Calculated properties

At the PBEsol level, a (1 0 0) slab of IrCo5Ni intermetallic (I4mm, #107) (5.1 Å film) (remark: doubtful: the cells may differ in a second way, such as a distortion that only some of them made, so their differences needn't come from the stated change) shows a highest spin magnetic moment among all atomic sites of 1.904 Bohr magnetons. At the PBEsol level, Ni2SiO4 spinel (-0.5% uniaxial strain along [111]) shows a highest spin magnetic moment among all atomic sites of 1.552 Bohr magnetons, a strain energy per atom of 0.189 meV per atom and a uniaxial stress (+ tensile, − compressive) of -1.119 GPa. In the lab, Ni2SiO4 (Pnma) shows an ordered moment of 2.08 μB (for Ni, the larger of two sites' moments, at 2 K, by neutron diffraction, on a powder). According to HLE17, KCdCrBr6 (potassium cadmium chromium bromide) (P312, #149) has a highest spin magnetic moment among all atomic sites of 3.356 Bohr magnetons. At the MS-PBEl level, TiVSn2S8 (titanium vanadium tin sulfide) (P2/m, #10) shows a highest spin magnetic moment among all atomic sites of 1.072 Bohr magnetons. According to r2SCAN, Np2Se5 (neptunium selenide) (P42/nmc, #137) (remark: doubtful: the k-mesh, or the interpolation on it, may be too coarse) has a highest spin magnetic moment among all atomic sites of 3.315 Bohr magnetons. At the r2SCAN level, CuTa2O6 (copper tantalum oxide) (P-1, #2) shows a highest spin magnetic moment among all atomic sites of 0.683 Bohr magnetons. According to r²SCAN+rVV10, W3VS4Te4 (P3m1, #156) (remark: doubtful) has a highest spin magnetic moment among all atomic sites of 1.158 Bohr magnetons. At the PBEsol level, IrCo intermetallic (Pm-3m, #221) (on the lattice of IrAl) shows a highest spin magnetic moment among all atomic sites of 1.739 Bohr magnetons. According to HSE06, MnHg3Se4 (manganese mercury selenide) (P-43m, #215) (spins alternating (110) planes) has a highest spin magnetic moment among all atomic sites of 4.418 Bohr magnetons. At the AM05 level, a (001) film of Ni2PtF8 (about 8 Å thick (on the ordered crystal's own axes)) (remark: not the ground state) shows a highest spin magnetic moment among all atomic sites of 1.624 Bohr magnetons. According to PBEsol+SOC, MnPtO4 (manganese platinum oxide) (P-1, #2) has a highest spin magnetic moment among all atomic sites of 2.798 Bohr magnetons and a maximum magnitude of the site-projected orbital moment of 0.015 Bohr magnetons. According to r2SCAN, manganese-site gallium (GaMn) in RbK2Mn2F7 (rubidium potassium manganese fluoride) (I4/mmm, #139) (1 in 4) (remark: not the ground state) has a highest spin magnetic moment among all atomic sites of 4.411 Bohr magnetons. At the PBEsol level, cubic double perovskite TaHoBa2O6 shows a highest spin magnetic moment among all atomic sites of 3.837 Bohr magnetons.